Q: What does PBEsol give for NiO4W [P2/c] ((010) biaxial strain, ε = -1%)?
A: The V/N is 10.3 Å³ per atom.
Experiment gives unstrained NiO4W (P2/c) a volume of 10.65 Å³/atom (diffraction).

Q: What does r2SCAN+rVV10 give for B4InMoNb3 [Immm]?
A: The area-averaged γ of the equilibrium crystal shape (ECS) is 1.92 J m⁻², the percentage of total facet area from the dominant form in the equilibrium morphology is 51 %, the flatness of the Wulff polyhedron is 2.37, the elongation of the equilibrium crystal habit is 1.1, the ECS sphericity is 0.80 and the energy of formation for a particle 5 nanometres in size is -0.433 eV per atom.

Task: estimate the r2SCAN result for BFe3GaY [P6/mmm].
Answer: V/N 13.7 Å³ per atom

Task: estimate the r2SCAN result for Cs3RbMg2Pb2 [Pm].
Answer: electron density-of-states effective mass 0.15 m0, N_c at room temperature 1.5e+18 cm⁻³, E_CB2 − E_CB1 0.17 eV, hole effective mass 2.5 m0, m_h* (DOS) 6.4 m0 and effective valence band density of states (300 K) 4e+20 cm⁻³

Task: estimate the r2SCAN+DMFT at 600 K with a fixed double counting, paramagnetic result for Hf6Co7Al16 [Fm-3m].
Answer: DMFT-calculated electronic gap of the paramagnet 0.0 eV, m*/m_band (DMFT) 1.16, largest equal-time local moment ⟨m_z²⟩^(1/2) from dynamical mean-field theory (DMFT) 1.33 Bohr magnetons and largest screened local moment along one axis from paramagnetic DMFT 0.19 Bohr magnetons

Task: estimate the r2SCAN result for FeSbSe [P21/c].
Answer: C44 89.1 GPa, C55 79.4 GPa, C66 105 GPa, C15 9.4 GPa, C25 -14.5 GPa and C35 -18.6 GPa

Q: What does r2SCAN give for a NbCr2 contact to c-BN(110)?
A: The interfacial energy is 3.56 J m⁻².

Task: estimate the r2SCAN result for La3Pd2Pt2Ge4 [Immm].
Answer: small-sphere absorption in water over the 400–700 nm range 18 μm²/μm³ and small-sphere absorption in water over the 700–1350 nm range 8.6 μm²/μm³

Task: estimate the r2SCAN with spin–orbit coupling result for p-type conduction in AuScSi [P-6m2] (remark: The undoped crystal's own electrons and holes change the coefficient by 10 μV/K or more up to 10²⁰ per cm³ at 300 K, up to 10²⁰ at 600 K and up to 10²⁰ at 900 K, and the second set's often at heavier doping and lower temperature too. Those values, of which some even have their sign reversed, hang on the overlap, and on giving electrons and holes the same relaxation time. r2SCAN can close a real gap. HSE06 gives these bands no gap).
Answer: (S²σ/τ)_max at room temperature 1.2 ×10¹⁰ W/(m K² s), (S²σ/τ)_max at T = 600 K 3.2 ×10¹⁰ W/(m K² s) and (S²σ/τ)_max at T = 900 K 4.5 ×10¹⁰ W/(m K² s)

Task: estimate the r2SCAN+rVV10 result for PaRb3S8Sc3 [R-3m].
Answer: Sc quadrupolar coupling constant C_Q (absolute value) 2.89 MHz and maximum scandium nuclear quadrupole resonance (NQR) frequency 0.591 MHz

Q: What does r2SCAN give for AsB2Nb4Sn [P-6m2]?
A: The resistivity × MFP, worst axis is 23.2 ×10⁻¹⁶ Ω m².

Task: estimate the HSE06 result for Bi4Fe5LaO15 [P1].
Answer: theoretical energy gap including spin-orbit interaction 3.21 eV